DFT results

compound & symmetry & theory & mean linear thermal expansion coefficient at 300 K [10⁻⁶/K] & mean Grüneisen parameter at 300 K & heat capacity at constant pressure at 300 K [J/(mol K)] & entropy at 298.15 K [J/(mol K)] & lab value \\
\hline
CdS & Cmc21 & GGA-PBEsol & 2.985 & 0.356 & 46.32 & 73.04 & CdS (P63mc): Grüneisen parameter = 0.61 (298 K), standard entropy = 17 cal/(mol K) (298.16 K); CdS (wurtzite, P63mc): linear thermal expansion coefficient = 4 10⁻⁶/K, heat capacity = 48.6 J/(mol K) (single crystal, 298 K) \\
rock-salt NaF & Fm-3m & GGA-PBE & 34.74 & 1.629 & 47.90 & 53.38 & linear thermal expansion coefficient = 33.5 10⁻⁶/K (300 K), Grüneisen parameter = 1.72 (298.15 K, thermodynamic), heat capacity = 46.8 J/(mol K) (298 K), standard entropy = 51.3 J/(mol K) (villiaumite) \\
cubic ordered Hf0.25Zr0.75C & Pm-3m, no. 221 & PET-OMAD-S (machine-learned potential) & 4.615 & 1.246 & 38.32 & 36.26 & - \\
cubic ordered SrSe0.25S0.75 & Pm-3m, no. 221 & PET-OMAD-S (machine-learned potential) & 14.95 & 1.509 & 48.68 & 72.52 & - \\